First-principles data

formula  symmetry  system  theory  result  measured
hexagonal CoRu3  P63/mmc  -  r2SCAN meta-GGA  field gradient Vzz (Co) -1.02 ×10²¹ V/m²; field gradient's asymmetry (Co) 0.21; quadrupole coupling size (Co) 10.3 MHz; highest NQR line (Co) 2.20 MHz; field gradient Vzz (Ru) -0.51 ×10²¹ V/m²; field gradient's asymmetry (Ru) 0.93  -
trigonal ordered In2.5Al0.5N2P  P3m1  zinc atom occupying an indium lattice site (Zn_In) (site 5 of 5), 5% Zn-doped  GGA-PBEsol  density of states within about 0.4 eV of the Fermi level 0.101 states/eV per atom  -
rhombohedral Rb2TlScF6  R-3  -  r2SCAN meta-GGA  mean Bader charge (Rb) 0.91 e; mean Bader charge (Tl) 0.88 e; mean Bader charge (Sc) 2.23 e; mean Bader charge (F) -0.82 e  -
inverse spinel Zn2SnO4  Imma  -  r²SCANh  electronic permittivity 3.84; lowest optical vibration at Γ 79 cm⁻¹; highest vibration at Γ, with the longitudinal shift 685 cm⁻¹  Zn2SnO4 (Fd-3m): electronic permittivity = 4.13 (film, optical reflectance)